According to r2SCAN, ScFeB$_{2}$ in Pnma, no. 62 has a distance to the convex hull of 89 meV atom⁻¹, a crystal binding energy relative to isolated atoms of 5.86 eV/atom, a DOS at the Fermi level of 0.18 per eV per atom, a bare Sommerfeld coefficient of 1.68 mJ/(mol K²) and a density of 4.99 g/cm^3.
At the r2SCAN+U level, CaCrTi(PO$_{4}$)$_{3}$ in R3c, no. 161 shows a constant-volume heat capacity at 50 K of 40 J/(mol K), a constant-volume heat capacity at 100 K of 113 J/(mol K), a constant-volume heat capacity at 200 K of 225 J/(mol K), a constant-volume heat capacity at 298 K of 292 J/(mol K), a constant-volume heat capacity at 600 K of 387 J/(mol K) and a constant-volume heat capacity at 1000 K of 423 J/(mol K).
At the r2SCAN+rVV10 level, HfS$_{2}$ (hafnium disulfide) in R$\bar{3}$m, no. 166 shows a constant-volume heat capacity at 50 K of 17.1 J/(mol K), a constant-volume heat capacity at 100 K of 37.5 J/(mol K), a constant-volume heat capacity at 200 K of 60.0 J/(mol K), a constant-volume heat capacity at 298 K of 67.5 J/(mol K), a constant-volume heat capacity at 600 K of 72.9 J/(mol K) and a constant-volume heat capacity at 1000 K of 74.1 J/(mol K).
At the r2SCAN level, Sc$_{3}$MgPt$_{2}$ in Pmc2$_{1}$, no. 26 shows a distance to the convex hull of 17 meV atom⁻¹, a crystal binding energy relative to isolated atoms of 5.18 eV/atom, a DOS at the Fermi level of 0.93 per eV per atom, a bare Sommerfeld coefficient of 13.20 mJ/(mol K²), a density of 7.59 g/cm^3 and a formation enthalpy with spin-orbit coupling of -0.978 eV/atom.
At the r2SCAN level, CuAl$_{2}$S$_{4}$ in Fd$\bar{3}$m, no. 227 shows a distance to the convex hull of 47 meV atom⁻¹, a crystal binding energy relative to isolated atoms of 4.23 eV/atom, a DOS at the Fermi level of 0.53 per eV per atom, a bare Sommerfeld coefficient of 8.68 mJ/(mol K²) and a density of 3.36 g/cm^3.
In the lab, As (R-3m) shows a standard entropy of 35.1 J/(mol K) (298.15 K, evaluated compilation). At the PBEsol level, gray arsenic (As) shows an entropy at 298.15 K of 36.39 J/(mol K).
At the r2SCAN+rVV10 level, Tl2HgSnSe4 in I-42m shows a phonon entropy at 50 K of 109.6 J/(mol K), a phonon entropy at 100 K of 208.8 J/(mol K), a phonon entropy at 200 K of 332.8 J/(mol K), a phonon entropy at 298 K of 409.6 J/(mol K), a phonon entropy at 600 K of 547.2 J/(mol K) and a phonon entropy at 1000 K of 648.8 J/(mol K).
At the r2SCAN level, Co24Pt5 in I-43m shows a distance to the convex hull of 43 meV atom⁻¹, a crystal binding energy relative to isolated atoms of 4.93 eV/atom, a DOS at the Fermi level of 0.87 per eV per atom, a bare Sommerfeld coefficient of 59.2 mJ/(mol K²), a density of 11.76 g/cm^3 and a formation enthalpy with spin-orbit coupling of -0.034 eV/atom.
According to r2SCAN, YCuAl in Pnma has a distance to the convex hull of 25 meV atom⁻¹, a crystal binding energy relative to isolated atoms of 4.33 eV/atom, a DOS at the Fermi level of 0.62 per eV per atom, a bare Sommerfeld coefficient of 4.38 mJ/(mol K²) and a density of 5.17 g/cm^3.
At the r2SCAN level, Zr$_{6}$PtIn$_{2}$ in P$\bar{6}$2m, no. 189 shows a distance to the convex hull of 15 meV atom⁻¹, a crystal binding energy relative to isolated atoms of 5.46 eV/atom, a DOS at the Fermi level of 0.87 per eV per atom, a bare Sommerfeld coefficient of 18.36 mJ/(mol K²), a density of 8.04 g/cm^3 and a formation enthalpy with spin-orbit coupling of -0.507 eV/atom.
At the r2SCAN+U level, Sr$_{2}$MnSbO$_{6}$ in I4/m, no. 87 shows a phonon entropy at 50 K of 13 J/(mol K), a phonon entropy at 100 K of 55 J/(mol K), a phonon entropy at 200 K of 144 J/(mol K), a phonon entropy at 298 K of 217 J/(mol K), a phonon entropy at 600 K of 371 J/(mol K) and a phonon entropy at 1000 K of 493 J/(mol K).
At the r2SCAN+rVV10 level, amorphous Si$_{23.6}$Al$_{11.6}$O$_{64.7}$ (remark: a learned potential made the glass) shows a lattice vibrational entropy at 300 K of 1.71 k_B per atom and a zero-point energy of 100 meV atom⁻¹.